The ionization energy is 5.39 eV for Li, 9.32 eV for Be, 8.30 eV for B, 11.26 eV for C, 14.53 eV for N and 13.62 eV for O.